DFT results

KAu2Bi (space group Cmcm) / r2SCAN+rVV10 / magnetization M 0.00 μB/atom
CuMn2F6 (space group C2) / r²SCAN / magnetization M 0.26 μB/atom
CaNiZnSi2 (space group I-4m2) / r²SCAN / magnetization M 0.00 μB/atom
GeSbCl (space group P3m1) / r2SCAN+rVV10 / magnetization M 0.00 μB/atom
Lu4O4SeS (space group C2/c) / GGA-PBE / magnetization M 0.00 μB/atom
La3B12O2 (space group I4/mmm) / GGA-PBE / magnetization M 0.00 μB/atom
ThZrPt (space group F-43m) / r²SCAN / magnetization M 0.00 μB/atom
MgAlSi (space group Pnma) / r²SCAN / magnetization M 0.00 μB/atom
SrSnSb2 (space group P4/mmm) / r2SCAN+rVV10 / magnetization M 0.00 μB/atom
VOF2·H2O (space group Cm) / r2SCAN+rVV10 / magnetization M 0.00 μB/atom
CrAs (space group P63/mmc) / GGA-PBE / magnetization M 1.24 μB/atom; vs lab value: CrAs (zincblende, F-43m): saturation moment per atom 1.5 μB (film, 300 K, epitaxial on GaAs(001), field in plane, SQUID magnetometry)
RaMn3O6 (space group Cmcm) / r²SCAN / magnetization M 0.00 μB/atom
Pb2FeTaO6 (space group P4/mmm) / r2SCAN+U / magnetization M 0.00 μB/atom
RaAcIrPt (space group P3m1) / GGA-PBEsol / magnetization M 0.00 μB/atom
As2Te10Cl4 (space group P1) / r2SCAN+D4 / magnetization M 0.00 μB/atom
NaLi2NbSe4 (space group C2) / r2SCAN+rVV10 / magnetization M 0.00 μB/atom
CsKPt3Se4 (space group C2/c) / r2SCAN+rVV10 / magnetization M 0.00 μB/atom
CsNa4PbSb (space group R3m) / r²SCAN / magnetization M 0.00 μB/atom
LuOI (space group P4/nmm) / vdW-DF-cx / magnetization M 0.00 μB/atom
TiNb3Re4C2 (space group P4mm) / r²SCAN / magnetization M 0.00 μB/atom
TiMoN2 (space group R-3m) / GGA-PBE / magnetization M 0.00 μB/atom
Pd3TlPbS2 (space group R-3m) / r²SCAN / magnetization M 0.00 μB/atom
LiBOF2 (space group Cc) / GGA-PBE / magnetization M 0.00 μB/atom
NaYGa2Br6 (space group P21/c) / r²SCAN / magnetization M 0.00 μB/atom
MnCo3 (space group P-6m2) / r²SCAN / magnetization M 2.10 μB/atom; vs lab value: Co0.75Mn0.25 (alloy, Fm-3m): saturation moment per atom 0.5 μB (magnetisation)
ZrCuBi (space group F-43m) / GGA-PBE / magnetization M 0.00 μB/atom
BaPdH3 (space group Pm-3m) / r²SCAN / magnetization M 0.00 μB/atom
Ag3AuTe2 (space group I4132) / r2SCAN+rVV10 / magnetization M 0.00 μB/atom
MnRh2S4 (space group Fd-3m) / r²SCAN / magnetization M 0.00 μB/atom
Mg2InS2Br3 (space group C2/m) / r²SCAN / magnetization M 0.00 μB/atom
Cu2CdGeS4 (space group P-42c) / r²SCAN / magnetization M 0.00 μB/atom
CuPS3 (space group P42/mnm) / r²SCAN / magnetization M 0.00 μB/atom